{"compound": "Ge3AsP2", "space_group": "C2/m", "method": "r²SCAN", "bulk modulus B_0 [GPa]": 25}
{"compound": "CaV3O8", "space_group": "P21/m", "method": "r2SCAN+U", "bulk modulus B_0 [GPa]": 61}
{"compound": "MoO2F", "space_group": "P4/mmm", "method": "r2SCAN+rVV10", "bulk modulus B_0 [GPa]": 186}
{"compound": "Ni3Cu", "space_group": "Imm2", "method": "r²SCAN", "bulk modulus B_0 [GPa]": 203}
{"compound": "Bi31TcAs16S31Cl", "space_group": "Pm", "method": "r2SCAN+rVV10", "bulk modulus B_0 [GPa]": 38}
{"compound": "δ-WC", "method": "r²SCAN", "bulk modulus B_0 [GPa]": 405, "observed": "bulk modulus 439 GPa (hexagonal)"}
{"compound": "CaGe4O9", "space_group": "C2", "method": "r²SCAN", "bulk modulus B_0 [GPa]": 127}
{"compound": "TaNbRu2", "space_group": "P4/mmm", "method": "PET-OMAD-S (machine-learned potential)", "bulk modulus B_0 [GPa]": 236}
{"compound": "Sc6Ir5Zn", "space_group": "Immm", "method": "r²SCAN", "bulk modulus B_0 [GPa]": 160}
{"compound": "ZrPt5Co2", "space_group": "I4/mmm", "method": "EAM (force field)", "bulk modulus B_0 [GPa]": 201}
{"compound": "CrPt4Cu3", "space_group": "I4/mmm", "method": "r²SCAN", "bulk modulus B_0 [GPa]": 210}
{"compound": "NaTl-type LiZn", "method": "r²SCAN", "bulk modulus B_0 [GPa]": 48}
{"compound": "MnB2", "space_group": "Pmmn", "method": "r²SCAN", "bulk modulus B_0 [GPa]": 248, "observed": "MnB2 (P6/mmm): bulk modulus 169.9 GPa (powder, X-ray diffraction in a diamond anvil cell)"}
{"compound": "Y4PtIn", "space_group": "F-43m", "method": "r²SCAN", "bulk modulus B_0 [GPa]": 66}
{"compound": "Fe3B2", "space_group": "P4/mbm", "method": "r²SCAN", "bulk modulus B_0 [GPa]": 235}
{"compound": "SrLa2Pd2", "space_group": "P4/mbm", "method": "r²SCAN", "bulk modulus B_0 [GPa]": 50}
{"compound": "Co3VSe4", "space_group": "R3m", "method": "r²SCAN", "bulk modulus B_0 [GPa]": 38}
{"compound": "C10H8CdCl2N2", "space_group": "Pban", "method": "r2SCAN+rVV10", "bulk modulus B_0 [GPa]": 24}
{"compound": "BaPdZn", "space_group": "P63/mmc", "method": "r²SCAN", "bulk modulus B_0 [GPa]": 48}
{"compound": "Cu2HfIn", "space_group": "Fm-3m", "method": "r²SCAN", "bulk modulus B_0 [GPa]": 137}
{"compound": "La6Zn5Ge", "space_group": "Cmmm", "method": "r²SCAN", "bulk modulus B_0 [GPa]": 52}
{"compound": "TaNb", "space_group": "Cmme", "method": "GGA-PBEsol", "bulk modulus B_0 [GPa]": 196}
{"compound": "Mg2ZnIrO6", "space_group": "R3", "method": "r²SCAN", "bulk modulus B_0 [GPa]": 147}
{"compound": "SnAs3Te6", "space_group": "P21/m", "method": "r2SCAN+rVV10", "bulk modulus B_0 [GPa]": 24}